r²SCAN, against HSE06's band edges predicts that a Mn-for-Ag substitution in triclinic Cu3Ag3P2S8 in P1 has a depth of the donor charge transition level from the CBM of 0.66 eV, an acceptor level above the VBM of 2.12 eV and a depth of the deepest CTL from the closest band edge of 0.66 eV. HSE06+SOC predicts that holes in monoclinic SrGeV2O8 in C2/c has a thermopower at 900 K for a doping level of 1e+18 cm⁻³ of 800 μV/K, a thermopower at 900 K for a doping level of 1e+19 cm⁻³ of 601 μV/K, a thermopower at 900 K for a doping level of 1e+20 cm⁻³ of 403 μV/K and a thermopower at 900 K for a doping level of 1e+21 cm⁻³ of 205 μV/K. r2SCAN meta-GGA gives Ti4Mo3Ir in Pmmm a density of states at the Fermi level with spin-orbit coupling of 1.11 per eV per atom. r2SCAN meta-GGA gives monoclinic P2SeS4 in C2/c a cell volume per atom of 27 Å³ per atom. r²SCAN+SOC predicts that ThSiS in I4/mmm (remark: The undoped crystal's own electrons and holes change the coefficient by 10 μV/K or more up to 10²¹ per cm³ at 300 K, up to 10²¹ at 600 K and up to 10²¹ at 900 K, and the second set's often at heavier doping and lower temperature too. Those values hang on the overlap, and on giving electrons and holes the same relaxation time. r2SCAN can close a real gap. HSE06 gives these bands no gap) has a σaa/τ at zero doping and T = 300 K of 290 ×10¹⁸ per Ω m s, a σaa/τ at zero doping and T = 600 K of 310 ×10¹⁸ per Ω m s, a σaa/τ at zero doping and T = 900 K of 350 ×10¹⁸ per Ω m s, an undoped electrical conductivity over relaxation time along the c axis at 300 K of 23 ×10¹⁸ per Ω m s, an undoped electrical conductivity over relaxation time along the c axis at 600 K of 23 ×10¹⁸ per Ω m s and an undoped electrical conductivity over relaxation time along the c axis at 900 K of 23 ×10¹⁸ per Ω m s. r2SCAN meta-GGA predicts that Ac(SeO4)Cl in C2/m has a Vzz(Ac) of -6.91 ×10²¹ V/m², an asymmetry parameter of the electric field gradient at Ac of 0.96, a Vzz(Se) of 3.56 ×10²¹ V/m², an asymmetry parameter of the electric field gradient at Se of 0.87, a Vzz(Cl) of 2.80 ×10²¹ V/m² and an asymmetry parameter of the electric field gradient at Cl of 0.21. r2SCAN meta-GGA gives tetragonal CuPd6Mg in P4/mmm an absorptive part of the interband relative permittivity at 3 eV of 9.4 and an absorptive part of the interband relative permittivity at 5 eV of 5.6. r2SCAN meta-GGA predicts that orthorhombic Ni2Co2ZrMg in Imm2 (1 + 1 superlattice) (remark: doubtful) has a bulk modulus B of 149 GPa. r2SCAN meta-GGA predicts that MgTaN2 in P4/mmm has an average atomic basin volume of magnesium from Bader analysis of 4.3 Å³, an average atomic basin volume of tantalum from Bader analysis of 10.5 Å³ and an average atomic basin volume of nitrogen from Bader analysis of 12.9 Å³. r2SCAN meta-GGA gives hexagonal MnZr3Sc3As2 in P-62m an enthalpy of formation of -0.7 eV/atom. r²SCAN+SOC predicts that tetragonal RaHCl in P4/nmm has a SOC-induced valence-band spin splitting of 0.00 meV, a spin-splitting parameter α of the valence band of 0.00 eV Å, a spin-orbit-induced spin splitting in the conduction band of 0.00 meV and a k-linear conduction-band spin-splitting coefficient of 0.00 eV Å. r2SCAN meta-GGA gives orthorhombic Ga7Ni2Y3 in Cmmm an Y-4d N(EF) per eV per Y atom of 0.59, a Ni-3d N(EF) per eV per Ni atom of 0.51, a Ga-4s N(EF) per eV per Ga atom of 0.031 and a Ga-4p N(EF) per eV per Ga atom of 0.30. r²SCAN+U shifted to the HSE06 gap predicts that orthorhombic Ti2GdO5 in Pbam has an index of refraction along a at a wavelength of 589 nm of 2.71, a refractive index along the b axis at 589 nm of 2.41 and a RI at 589 nm (along c) of 2.55. r²SCAN+rVV10 gives Ga4SnSb2Se in I-42m (at 300 K) a κph of 11 W/(m·K), a κL (isotopically pure) of 11 W/(m·K), a lattice thermal conductivity at a grain size of 100 nm of 4.9 W/(m·K), a thermal diffusivity α (lattice only) of 7.6 mm²/s, a constant-volume volumetric heat capacity ρc_v of 1.44 MJ/(m³ K) and a heat-capacity-weighted relative anharmonic linewidth (% of phonon frequency) of 0.78. r2SCAN meta-GGA gives Ag2ZrF8 in P-3m1 an Ag 4d orbital occupancy per atom of 9.3, a centroid of the occupied Ag 4d PDOS (E_VBM = 0) of -1.83 eV, a Zr 4d orbital occupancy per atom of 1.5, a centroid of the occupied Zr 4d PDOS (E_VBM = 0) of -3.68 eV, a F 2p orbital occupancy per atom of 5.6 and a centroid of the occupied F 2p PDOS (E_VBM = 0) of -2.60 eV. r2SCAN meta-GGA predicts that orthorhombic Ni3P in Pnma has a bulk modulus B of 216 GPa. Experimentally, Ni3P (I-4) has a bulk modulus of 195 GPa (295 K, synchrotron XRD in a diamond anvil cell with neon).